## ordered In₀.₅Al₁.₅BSb₃ (space group P3m1, #156)
r²SCAN+D4 results
formation energy: 0.15 eV per atom

## YbFe(PO4)2 (space group C2/m)
r²SCAN+U results
formation energy: -2.65 eV per atom

## ordered Mg₀.₂₅Cd₀.₅Zn₀.₂₅Te (space group I4̄, #82)
r²SCAN results
formation energy: -0.68 eV per atom

## yttrium lutetium scandium oxide Y₂LuScO₆ (space group P2₁/c, #14)
HSE results
formation energy: -3.67 eV per atom

## dititanium carbide (space group P3̄m1, #164)
HSE results
remark: doubtful: it includes the strain energy of another functional's geometry
formation energy: -0.75 eV per atom

## W3Si4 (space group I4mm)
r²SCAN results
formation energy: 0.15 eV per atom

## Cs6Pb3SnTe (space group P63mc)
r²SCAN+rVV10 results
formation energy: -0.55 eV per atom

## Hf4AsTe5 (space group C2/m)
r²SCAN+rVV10 results
formation energy: -0.96 eV per atom

## Ra2PoF2 (space group I4/mmm)
r²SCAN+rVV10 results
formation energy: -3.20 eV per atom

## cesium potassium molybdenum bromide Cs₂KMoBr₆ (space group Fm3̄m, #225)
HSE results
formation energy: -1.55 eV per atom

## PdIn intermetallic (space group Pm3̄m, #221)
optB86b-vdW results
formation energy: -0.50 eV per atom
measured: formation enthalpy = -122.8 kJ/mol (powder, 320 K, liquid-tin solution calorimetry)

## indium titanium nitride In₃Ti₂N₅ (space group P3, #143)
r²SCAN results
formation energy: -0.76 eV per atom

## BaSrYSbO₆ (space group I4̄, #82)
r²SCAN results
formation energy: -3.00 eV per atom

## Sn₃ZnSeTe₃ (space group Amm2, #38)
PET-MAD-S 1.6 (machine-learned potential) results
formation energy: -0.32 eV per atom

## Ti₂CoGa intermetallic (space group F4̄3m, #216)
RPA@PBEsol results
remark: doubtful: it includes the strain energy of another functional's geometry
formation energy: -0.25 eV per atom

## W₂NbAl₅ intermetallic (space group I4/mmm, #139)
r²SCAN results
formation energy: -0.17 eV per atom